Compound; Symmetry; Case; Theory; Result; measured
elpasolite-type K2LiFeF6; Fm-3m, #225; -; r2SCAN+U, quasi-harmonic to first order, at constant pressure, with the electrons' part, if any; r2SCAN+U isobaric heat capacity at 300 K 230 J/(mol K); -
HoScB4; Pmmm, #47; -; a learned potential, quasi-harmonic to first order, at constant pressure, on a structure that the potential relaxed and DFT didn't; constant-pressure heat capacity at 300 K from a machine-learning potential 103.8 J/(mol K); -
CsAuTe; Pmma; element: Te; r2SCAN+rVV10, harmonic; "edge wavenumber ratio ν_high/ν_low for the first gap in the r2SCAN lattice vibration spectrum (1 in the absence of a gap) 1.28; E_ZPE (r2SCAN) 13.9 meV/atom; vibrational entropy S_vib at 298 K (r2SCAN) 167.1 J/(mol K); average vibrational frequency of Te (r2SCAN) 100 cm^-1; ⟨F⟩_Te (r²SCAN) 99 N/m; RMS displacement of Te along one axis at 0 K (r2SCAN) 0.0462 Å"; -
TiP-type ZrAs; P6_3/mmc, #194; -; PBEsol, quasi-harmonic to first order, at constant pressure; constant-pressure heat capacity at 300 K calculated with PBEsol 47.6 J/(mol K); -
ε-Au3In; -; element: Au; a learned potential, harmonic, at constant volume, on a structure that the potential relaxed and DFT didn't; harmonic heat capacity at 298 K by a learned potential 98.0 J/(mol K); -
D022 TiAl3; I4/mmm; -; a learned potential, quasi-harmonic to first order, at constant pressure, on a structure that the potential relaxed and DFT didn't; constant-pressure heat capacity at 300 K from a machine-learning potential 89.2 J/(mol K); heat capacity 98.38 J/(mol K) (298 K)
ilmenite-type MgGeO3; -; -; PBEsol; "min. optical phonon freq. at Γ (imag. as negative) 197.3 cm^-1; average linear thermal expansion coefficient at 300 K 7.489 10⁻⁶/K; linear thermal expansion coefficient perpendicular to the c axis at 300 K 6.679 10⁻⁶/K; αc at 300 K 9.108 10⁻⁶/K; mean Gruneisen parameter ⟨γ⟩ (300 K) 1.300; Cp (300 K) 90.30 J/(mol K)"; linear thermal expansion coefficient 7.77 10⁻⁶/K (333 K, X-ray powder diffraction), linear thermal expansion coefficient 6.84 10⁻⁶/K (in the basal plane, 315 K, X-ray powder diffraction)
DyPdSb; P6_3mc, #186; -; PBEsol, harmonic; "S_vib (298 K, PBEsol) 123.3 J/(mol K); PBEsol frequency of the softest cell-doubling mode (negative values denote imaginary modes) 52 cm^-1; PBEsol maximum zone-center phonon frequency without the nonanalytic term 173 cm^-1; average phonon frequency (PBEsol) 118 cm^-1; E_ZPE from PBEsol phonons 21.9 meV/atom; ratio of upper to lower edge frequency of the lowest phonon band gap (PBEsol, 1 if no gap) 1"; -
KNiCrF6; P-31c; element: Ni; harmonic phonons (r2SCAN+U+rVV10, with PBEsol+U's Born charges); "high-to-low edge ratio of the lowest vibrational band gap in r2SCAN with a Hubbard U correction (1 if no gap exists) 1.06; phonon zero-point energy EZP from r2SCAN with a Hubbard U correction 53.7 meV/atom; r2SCAN+U vibrational entropy S_vib at 298 K 214.2 J/(mol K); r2SCAN+U harmonic constant-volume heat capacity at 298 K 186.3 J/(mol K); Ni-projected mean phonon frequency from r2SCAN+U 233 cm^-1; ⟨F⟩_Ni (r2SCAN+U) 244 N/m"; -
BaCa2Bi2; P-3m1, #164; element: Ca; PBEsol, harmonic, at constant volume; harmonic lattice specific heat at 298 K computed with the PBEsol functional 121.5 J/(mol K); -
Ca2(HF)2(AsF6)(HF2)2F; P4_322, #95; -; r2SCAN, harmonic; "vibrational entropy S_vib at 298 K (r2SCAN) 408 J/(mol K); lowest cell-doubling phonon frequency (r2SCAN, negative if imaginary) 23 cm^-1; max. phonon frequency at q = 0 (r2SCAN, without NAC) 3036 cm^-1; ⟨ωph⟩ (r2SCAN) 519 cm^-1; E_ZPE (r2SCAN) 96.5 meV/atom; max. imag. phonon freq. (r2SCAN, listed as negative, 0 if none) 0 cm^-1"; -
Ca2SiO4; Pna21; -; a learned potential, harmonic, at constant volume, on a structure that the potential relaxed and DFT didn't; harmonic heat capacity at 298 K by a learned potential 124.6 J/(mol K); Ca2SiO4 (γ, Pnma): heat capacity 126.8 J/(mol K) (298 K)